BaAu4Sn4 in C2/m by r2SCAN -> volume 26.3 Å³/atom
scheelite-type BaMoO4 in I41/a, #88 by r2SCAN+U -> volume 16.8 Å³/atom [experimental value: volume = 16.67 Å³/atom (298 K, diffraction)]
monoclinic SrIrGa in C2/m, #12 by r2SCAN -> volume 22.8 Å³/atom
monoclinic AgPdO(AsO4) in C2/c, #15 by r2SCAN -> volume 12.3 Å³/atom
Ge11RuSi12O48 in C2 by r2SCAN -> volume 13.1 Å³/atom
NaTlI2 in R-3m by r2SCAN+rVV10 -> volume 37.3 Å³/atom
trigonal Zr3STe5 in P3m1, #156 by LDA -> volume 26.6 Å³/atom
Ru2Rh2Pt in P-3m1 by r2SCAN -> volume 14.0 Å³/atom
monoclinic Ag3RuI2F6 in C2/m, #12 by r2SCAN -> volume 20.3 Å³/atom
tetragonal ordered KLiSe0.5Te0.5 in P4mm, #99, +1.2% uniaxial strain along [110] by PET-OMat-S (machine-learned potential) -> volume 27.9 Å³/atom
orthorhombic CaCd3O4 in Cmmm, #65 by r2SCAN -> volume 13.2 Å³/atom
tetragonal Cu7Al in I4/mmm, #139 by PET-OMAD-S (machine-learned potential) -> volume 11.7 Å³/atom